First-principles data

DFT (r2SCAN) gives La2Au2In3 [C2/m, #12] an energy above hull (E_hull) of 68 meV atom⁻¹, a cohesive energy of 3.84 eV per atom, a N(E_F) of 0.66 per eV per atom, a band value of the electronic specific heat coefficient of 10.92 mJ/(mol K²), a crystal density of 9.49 g/cm3 and a DFT+SOC formation energy of -0.730 eV per atom.
DFT (r2SCAN) gives Nb3V3Pt2 [Pmm2] an energy above hull (E_hull) of 32 meV atom⁻¹, a cohesive energy of 6.03 eV per atom, a N(E_F) of 0.77 per eV per atom, a band value of the electronic specific heat coefficient of 14.56 mJ/(mol K²), a crystal density of 10.8 g/cm3 and a DFT+SOC formation energy of -0.450 eV per atom.
DFT (r2SCAN) gives Ti4AuIn [Cmmm, #65] an energy above hull (E_hull) of 56 meV atom⁻¹, a cohesive energy of 4.38 eV per atom, a N(E_F) of 0.63 per eV per atom, a band value of the electronic specific heat coefficient of 9.00 mJ/(mol K²), a crystal density of 7.92 g/cm3 and a DFT+SOC formation energy of -0.303 eV per atom.
DFT (r2SCAN) gives CaMg4Pt2 [P4_2/mnm, #136] an energy above hull (E_hull) of 45 meV atom⁻¹, a cohesive energy of 3.58 eV per atom, a N(E_F) of 0.40 per eV per atom, a band value of the electronic specific heat coefficient of 6.58 mJ/(mol K²), a crystal density of 6.09 g/cm3 and a DFT+SOC formation energy of -0.658 eV per atom.
r²SCAN+rVV10 gives Y6Rh2Te3S [C2/m, #12] an energy above hull (E_hull) of 49 meV atom⁻¹, a cohesive energy of 5.46 eV per atom, a N(E_F) of 0.52 per eV per atom, a band value of the electronic specific heat coefficient of 14.9 mJ/(mol K²), a crystal density of 6.14 g/cm3 and a DFT+SOC formation energy of -1.430 eV per atom.
r²SCAN+rVV10 gives Np3Te4 [I-43d, #220] an energy above hull (E_hull) of 0.0 meV atom⁻¹, a cohesive energy of 4.89 eV per atom, a N(E_F) of 0.56 per eV per atom, a band value of the electronic specific heat coefficient of 9.24 mJ/(mol K²), a crystal density of 9.63 g/cm3 and a DFT+SOC formation energy of -1.244 eV per atom.
DFT (r2SCAN) predicts that La5Pt2As [I4/mcm, #140] has an energy above hull (E_hull) of 86 meV atom⁻¹, a cohesive energy of 5.30 eV per atom, a N(E_F) of 0.70 per eV per atom, a band value of the electronic specific heat coefficient of 13.28 mJ/(mol K²), a crystal density of 8.54 g/cm3 and a DFT+SOC formation energy of -1.056 eV per atom.
DFT (r2SCAN) gives YRu2Zn3 [P6/mmm, #191] an energy above hull (E_hull) of 55 meV atom⁻¹, a cohesive energy of 3.76 eV per atom, a N(E_F) of 0.69 per eV per atom, a band value of the electronic specific heat coefficient of 9.72 mJ/(mol K²) and a crystal density of 8.23 g/cm3.
DFT (r2SCAN) gives Sr2In [P-62m, #189] an energy above hull (E_hull) of 28 meV atom⁻¹, a cohesive energy of 2.40 eV per atom, a N(E_F) of 0.47 per eV per atom, a band value of the electronic specific heat coefficient of 3.30 mJ/(mol K²) and a crystal density of 3.94 g/cm3.
DFT (r2SCAN) predicts that V5Mo6Al [Cmmm, #65] has an energy above hull (E_hull) of 80 meV atom⁻¹, a cohesive energy of 5.16 eV per atom, a N(E_F) of 0.81 per eV per atom, a band value of the electronic specific heat coefficient of 22.9 mJ/(mol K²) and a crystal density of 8.13 g/cm3.
DFT (r2SCAN) predicts that AgAu2Sn6 [C2/m] has an energy above hull (E_hull) of 84 meV atom⁻¹, a cohesive energy of 3.23 eV per atom, a N(E_F) of 0.29 per eV per atom, a band value of the electronic specific heat coefficient of 6.21 mJ/(mol K²), a crystal density of 8.90 g/cm3 and a DFT+SOC formation energy of 0.016 eV per atom.
DFT (r2SCAN) predicts that Ca2La2Zn3 [R-3m, #166] has an energy above hull (E_hull) of 69 meV atom⁻¹, a cohesive energy of 2.56 eV per atom, a N(E_F) of 0.56 per eV per atom, a band value of the electronic specific heat coefficient of 9.17 mJ/(mol K²) and a crystal density of 4.59 g/cm3.
DFT (r2SCAN) gives Y5Cu2Al [I4/mcm, #140] an energy above hull (E_hull) of 25 meV atom⁻¹, a cohesive energy of 4.22 eV per atom, a N(E_F) of 1.16 per eV per atom, a band value of the electronic specific heat coefficient of 21.84 mJ/(mol K²) and a crystal density of 4.98 g/cm3.
DFT (r2SCAN) predicts that LaNi2P2 [P4/nmm, #129] has an energy above hull (E_hull) of 9 meV atom⁻¹, a cohesive energy of 5.07 eV per atom, a N(E_F) of 0.40 per eV per atom, a band value of the electronic specific heat coefficient of 4.75 mJ/(mol K²) and a crystal density of 6.85 g/cm3. When LaNi2P2 (I4/mmm) is measured, the Sommerfeld coefficient is 7.4 mJ/(mol K²) (at low temperatures, from the heat capacity, on a polycrystal).
DFT (r2SCAN) gives Zr4SnN3 [P6_3/mmc, #194] an energy above hull (E_hull) of 37 meV atom⁻¹, a cohesive energy of 6.62 eV per atom, a N(E_F) of 0.36 per eV per atom, a band value of the electronic specific heat coefficient of 6.80 mJ/(mol K²), a crystal density of 7.45 g/cm3 and a DFT+SOC formation energy of -1.577 eV per atom.
DFT (r2SCAN) predicts that BaPdAl4 [Pmma, #51] has an energy above hull (E_hull) of 32 meV atom⁻¹, a cohesive energy of 3.90 eV per atom, a N(E_F) of 0.26 per eV per atom, a band value of the electronic specific heat coefficient of 3.72 mJ/(mol K²) and a crystal density of 4.43 g/cm3.